As measured, SiO2 (P42/mnm) has an optical gap of 8.75 eV (single crystal, 290 K, optical absorption threshold). As measured, SiO2 (amorphous) has a band gap of 8.9 eV (approximate). SiO2 (Cmc21) was studied in HSE06, where its calculated Eg^dir equals 7.58 eV and its bandgap calculated with spin–orbit coupling (SOC) equals 7.58 eV.
Within r2SCAN, LaCoAl (P21/c) is found to have a principal EFG component Vzz at the La site of 20.4 ×10²¹ V/m², a lanthanum electric field gradient (EFG) asymmetry parameter of 0.23, a La quadrupolar coupling constant CQ (absolute value) of 102 MHz, a highest pure quadrupole resonance frequency of lanthanum of 21.7 MHz, a principal EFG component Vzz at the Co site of 11.0 ×10²¹ V/m² and a cobalt electric field gradient (EFG) asymmetry parameter of 0.20.
MgHfCu4 (F-43m) was studied in PET-MAD-S 1.6 (machine-learned potential), where its lowest optical phonon frequency at Γ (imaginary shown as negative) equals 102.0 1/cm.
Within HSE06 + SOC, GeS (P21/m) is found to have a thermoelectric power of the undoped crystal along its least conducting principal axis at room temperature of 285 μV K⁻¹, a thermoelectric power of the undoped crystal along its least conducting principal axis at 600 K of 158 μV K⁻¹ and a thermoelectric power of the undoped crystal along its least conducting principal axis at 900 K of 108 μV K⁻¹.
ScCo2BC (Cmcm) was studied in r2SCAN, where its minimum cobalt–carbon bond distance d_min equals 1.73 Å, its minimum cobalt–boron bond distance d_min equals 2.13 Å and its minimum scandium–carbon bond distance d_min equals 2.34 Å.
Within r²SCAN+rVV10, RbLiMgPo2 (I-4m2) is found to have a ΔHf of -1.0 eV per atom.
Within r²SCAN+rVV10, a lead atom occupying an antimony lattice site (site 1 of 2) in SnSb4Te7 (P-3m1) (1 in 12) is found to have a lattice parameter a of 4.310 Å, a cell parameter along the c axis of 24.27 Å, a doped-site bond distance d_avg, averaged over the 6 nearest neighbours of 3.209 Å and a relative variation of the volume per atom of 0.006 %.
MoFeSi (Pnma) was studied in r2SCAN, where its mean Mo Bader volume equals 14.7 Å³, its mean Fe Bader volume equals 11.1 Å³ and its mean Si Bader volume equals 13.3 Å³.